First-principles data

- monoclinic Zn4N2IBr (P2_1, no. 4): GGA-PBE density ρ 5.23 g cm⁻³, cohesion energy 2.51 eV atom⁻¹
- rhombohedral Cs2SnSiH6 (R3m, no. 160): r²SCAN+rVV10 magnetic moment 0.00 Bohr magnetons per atom
- monoclinic HfZr5N6 (C2/m, no. 12), F substituting for N (FN) (next to 2 Hf and 4 Zr), x_F = 8.33%: GGA-PBEsol unit cell dimension a 16.71 angstrom, cell length b 3.232 angstrom, lattice parameter c 5.597 angstrom, mean dopant-site bond length (CN = 6) 2.420 angstrom, atomic volume change ΔΩ/Ω0 1.280 %
- rhombohedral MgIn2Po4 (R-3m, no. 166): r²SCAN+rVV10 magnetic moment 0.00 Bohr magnetons per atom
- tetragonal ThNF (P4/nmm, no. 129): HSE calculated smallest direct gap 4.09 eV, density ρ 9.19 g cm⁻³ [expt.: ThNF (R-3m): band gap = 3.0 eV (approximate experimental value)]
- hexagonal LaZn5 (P6/mmm, no. 191): GGA-PBEsol (remark: without LO-TO splitting) maximum zone-center phonon frequency (no LO-TO splitting) 219 cm^-1
- tetragonal Ho2AlSi2 (P4/mbm, no. 127): a learned potential, quasi-harmonic to first order, on a structure that the potential relaxed and DFT didn't αL (directional avg., 300 K, ML potential) 11.2 ppm/K, mean linear thermal expansion coefficient from 300 to 1000 K predicted by a machine-learning potential 11.9 ppm/K, thermodynamic Grüneisen parameter at 300 K computed with a machine-learned interatomic potential 1.65, MLIP-predicted isochoric thermal pressure coefficient at 300 K 3.19 MPa/K, lattice thermal expansion coefficient (1/a)(da/dT) at 300 K with an ML potential 14.1 ppm/K, αb (300 K, MLIP) 14.1 ppm/K
- trigonal HfTiCN (P3m1, no. 156): GGA-PBEsol elastic Debye temperature θD 595.4 K
- orthorhombic NaLi2H3 (Immm, no. 71): HSE calculated smallest direct gap 4.40 eV
- hexagonal TiAgAl2 (P-6m2, no. 187): PET-OMat-S (machine-learned potential) average volume per atom 16.6 Å³/atom
- cubic PtIn6Ge2O9 (Fm-3m, no. 225): r²SCAN magnetic moment 0.00 Bohr magnetons per atom
- Ba2(O2)F2 (C2/m): BEEF-vdW density ρ 5.01 g cm⁻³